- TaCo$_4$Al$_5$ (P4/mmm), (101) facet, 5.6 Å film: r2SCAN average nearest-neighbor distance 2.389 angstrom, z$_{max}$ − z$_{min}$ of the slab's atomic positions 5.424 angstrom, smallest interatomic separation 2.342 angstrom
- Tl$_4$NpS$_4$ (C2/m): r2SCAN+rVV10 electron effective mass along b 3.0 m_0, conduction-band effective mass at 7° from [10$\bar{1}$] 8.0 m_0, conduction-band effective mass at 11° from [101] 9.9 m_0
- V$_2$B (I4/mcm), (112) facet: r2SCAN work function φ 3.32 eV
- TiV2Te6 (C2/m): r2SCAN+rVV10 μ_Ti 0.19 μ_B, μ_V 1.69 μ_B
- BeGa$_2$SiN$_4$ (I$\bar{4}$), (102) facet: r2SCAN surface energy per unit area 2.34 J/m²
- RhNiCuIn (F$\bar{4}$3m): HSE06 D(E) averaged from about 0.2 eV below to about 0.2 eV above E$_F$ 0.180 states/eV per atom, mean Fermi velocity ⟨v$_F$⟩ 9.316 10⁵ m/s
- B2 ScCu (Pm-3m): SCAN unit cell dimension a 3.225 angstrom [measured: a = 3.257 Å (experimental lattice constant quoted from earlier work)]
- Mg$_6$Pt$_5$Zn (P2/m): r2SCAN compression modulus 115 GPa